With r²SCAN+rVV10, we obtain for C₆H₁₀EuN₃O₁₁P₂ [C2/c, monoclinic] an energy above the hull (EAH) of 301 meV per atom, an E_coh of 4.78 eV per atom and a calculated density of 2.48 g cm⁻³.

With r²SCAN with HSE06 band edges, we obtain for Sn vacancy in stannite Cu2CdSnSe4 [I-42m] a PL FWHM (300 K, hole capture, initial charge +1) of 0.18 eV.

With DFT (r2SCAN), we obtain for Ge2 La1 Tc4 [Cmmm, orthorhombic] an interband part of Im ε(ω) at a photon energy of 3 eV of 32 and an interband part of Im ε(ω) at a photon energy of 5 eV of 13.

Calculations on As1 Ba1 F1 Zn1 [P4/nmm, tetragonal] with r²SCAN shifted to the HSE06 gap yield a refractive index extrapolated to infinite wavelength of 2.68, an ion-clamped dielectric constant of 7.16, a refractive index n (λ = 589 nm) of 2.98, an optical birefringence (λ → ∞) of 0.267, an optical birefringence at 589 nm of 0.437 and a photon energy at which the direct absorption coefficient reaches 1 μm⁻¹ of 2.58 eV.

Calculations on Co5 Ir1 [C2/m, monoclinic] with r²SCAN + SOC yield a spin magnetization of 1.75 T.

With optPBE-vdW, we obtain for w-BN [P6₃mc, hexagonal] (+1.12% shear strain between [1-100] and [11-20]) (remark: without LO-TO splitting) a highest phonon wavenumber at q = 0 (without LO–TO splitting) of 1113 1/cm. Measurements on unstrained BN (hexagonal, P63/mmc) find a highest zone-centre phonon of 1370 cm⁻¹ (Lorentz oscillator parameters from literature infrared data).

With r²SCAN+rVV10, we obtain for I41/amd GdVO4(110) on P41212 SiO2(001) a shortest film–substrate distance of 1.66 Å and an interface dipole of -3.05 eV.

With DFT (r2SCAN), we obtain for Hf1 N5 Sc5 [C2/m, monoclinic] an E_form of -2.0 eV per atom.

With DFT (r2SCAN), we obtain for Fe3 Ir1 [P6₃/mmc, hexagonal] a density of states at the Fermi level with spin-orbit coupling of 0.76 per eV per atom and a spin-orbit-corrected cohesive energy E_coh of 5.05 eV per atom.

With DFT (r2SCAN), we obtain for B2 Ta3 [P4/mbm, tetragonal] a Fermi-level DOS projected onto Ta 5d orbitals (per eV per Ta atom) of 0.31 and a Fermi-level DOS projected onto B 2p orbitals (per eV per B atom) of 0.079.

With r²SCAN+rVV10, we obtain for Ni1 Sr2 Zn1 [R3m, rhombohedral] an elastic constant C11 of 56.5 GPa, an elastic constant C12 of 26.0 GPa, an elastic constant C13 of 12.0 GPa, an elastic constant C33 of 35.3 GPa, an elastic constant C44 of 6.1 GPa and an elastic constant C14 of 2.4 GPa.

Calculations on HfTiFeCo [F-43m] with DFT (r2SCAN) yield an interband part of Im ε(ω) at a photon energy of 3 eV of 17 and an interband part of Im ε(ω) at a photon energy of 5 eV of 11.